Calculated properties

## magnesite (MgCO3) (R-3c), at 15 GPa
r²SCAN results
volume per atom: 8 A^3/atom
lab value: MgCO3 (R-3c) at ambient pressure: volume 9.32 Å³/atom (diffraction)

## AuGaTe3 (P-1), (010) surface, 12.8 Å film
HISS results
calculated direct gap Eg,dir: 0.513 eV

## CuPdSbS3 (P212121), temperature: 600, carriers: holes, doping: 19
phonons at Γ and the response to a field (r2SCAN+rVV10) results
static relative permittivity supplied to AMSET: 25.3
polar phonon effective energy ħω_eff: 15 meV

## Sr3Ag2Zn (P2/m)
PET-OMAD-S (machine-learned potential) results
volume per atom: 28 A^3/atom

## Ag1 Hf1 (P4/nmm)
vdW-DF-cx results
E_f: -0.1 eV per atom

## Ba0.892Ca0.108O (Fm-3m), random alloy
HSE results
calculated E_gap: 3.5 eV

## Pd1 Sb1 Y1 (P6_3mc)
r²SCAN results
mass per unit volume: 7.80 g/cm3
E_coh: 4.78 eV per atom
DOS at EF: 0.074 per eV per atom

## NbRhGe (P-62m), (10-11) surface
r2SCAN+rVV10 results
surface energy γ: 2.4 J m-2